ZrSiC2 (P3m1)
functional: AM05
calculated band gap: 0.88 eV

AgAu3 (P-3m1)
functional: PBE+D3(BJ)
calculated band gap: 0.00 eV

Fr4CdP2 (R-3m)
functional: r2SCAN+rVV10
calculated band gap: 0.52 eV

TiGa2Si (I4/mmm)
functional: DFT (r2SCAN)
calculated band gap: 0.00 eV

TaNb3N4 (Pmmm)
functional: DFT-PBEsol
calculated band gap: 0.00 eV

ordered Sn0.25Ge0.75Se (C2/m), +0.5% equibiaxial strain in (001)
functional: WC
calculated band gap: 0.00 eV

CsHgCl3 (P4/mbm)
functional: DD-r2SCANH with spin-orbit coupling
calculated band gap: 2.21 eV

tetratin triphosphide (R-3m)
functional: DFT (r2SCAN)
calculated band gap: 0.00 eV

K3TlO2 (P-4m2)
functional: hybrid DFT (HSE06)
calculated band gap: 1.63 eV

GaAlO3 (R32), -1.2% biaxial strain in the (10-10) plane
functional: DFT (r2SCAN)
calculated band gap: 5.09 eV
experiment: GaAlO3 (alloy, R-3c): band gap = 6.45 eV (film, XPS energy-loss onset)

Ag2PbI4 (I422)
functional: DFT (r2SCAN)
calculated band gap: 1.30 eV

Tl2CaF4 (Pbca)
functional: hybrid DFT (HSE06)
calculated band gap: 4.79 eV

Pb3WO6 (P21/c)
functional: hybrid DFT (HSE06)
calculated band gap: 2.62 eV

SnGeTi2O8 (Pmmm), +1.6% uniaxial strain along [001]
functional: PBE+U
calculated band gap: 1.72 eV

thallium fluoride (P42/m)
functional: hybrid DFT (HSE06)
calculated band gap: 2.97 eV

chalcopyrite CdGeAs2 (I-42d)
functional: hybrid DFT (HSE06)
calculated band gap: 0.44 eV
experiment: band gap = 0.54 eV (chalcopyrite)

Cs2LiMn3F12 (R-3m)
functional: DFT (r2SCAN)
calculated band gap: 0.95 eV

lanthanum chloride (Fm-3m)
functional: SCAN
calculated band gap: 3.03 eV
experiment: LaCl3 (P63/m): band gap = 7.0 eV

Ta2CoB2 (P4/mbm), no spin
functional: DFT-PBE
calculated band gap: 0.00 eV

Nb2O3Br4 (C2)
functional: hybrid DFT (HSE06)
calculated band gap: 2.87 eV

TlBa2O3Br (P63/mmc)
functional: DFT (r2SCAN)
calculated band gap: 1.85 eV

α-lithium aluminate (R-3m), under +3.38% shear between [0001] and [1-100]
functional: HSE06@PBE
calculated band gap: 8.27 eV

CaAl2Te4 (P4/nbm)
functional: hybrid DFT (HSE06)
calculated band gap: 1.98 eV

Cs2CdGeCl6 (Fm-3m)
functional: hybrid DFT (HSE06)
calculated band gap: 2.71 eV